DFT results

- Hg2GeO4 [Fddd]: r2SCAN+rVV10 net magnetic moment μ 0.00 μ_B/atom
- iron oxide (Fe3O4) [Imma]: r2SCAN+U crystallographic density Dx 5.11 g/cm^3 [expt.: Fe3O4 (Fd-3m): density = 5.2 g/cm³ (293 K)]
- UO2I2 [Cmmm]: HSE06+D3 net magnetic moment μ 0.00 μ_B/atom
- rock-salt SrTe [Fm-3m], -1% uniaxial strain along [001]: GW (G₀W₀@PBE) calculated Eg^dir 3.467 eV [expt.: unstrained SrTe (Fm-3m): smallest direct gap = 3.6 eV (optical spectroscopy)]
- BaHI [P4/nmm], in the BaFI lattice: PBE+D3(BJ) calculated electronic band gap 3.17 eV
- lithium magnesium hafnium oxide (Li2MgHfO4) [I-4m2]: evGW0 from PBE Eg^dir (evGW₀) 6.59 eV
- diamond (C) with 10^18.8 cm⁻³ of beryllium incorporated during growth at 900 °C: VASP (PBEsol) (remark: an upper limit) log10 dopant solubility [cm^-3] 10.00
- ordered IrGe0.5Si0.5 [Pmn21]: PBEsol enthalpy of formation -0.52 eV/atom
- strontium copper arsenide (SrCu2As2) [I4/mmm]: r2SCAN volume per atom 18.9 Å^3/atom
- intermetallic Ni3CuIn2 [P-6m2]: MACE-MPA-0 (machine-learned potential) lowest optical phonon frequency at Γ (imaginary shown as negative) 47.79 cm⁻¹
- Mg2Ga [P-62m]: r2SCAN enthalpy of formation -0.15 eV/atom [expt.: Mg2Ga (P-62c): formation enthalpy = -0.0941 eV/atom (derived from measured fusion and liquid mixing enthalpies, fusion and mixing calorimetry)]
- intermetallic Au5Ga(10-13) [P63/mcm]: r2SCAN surface formation energy 0.77 J/m²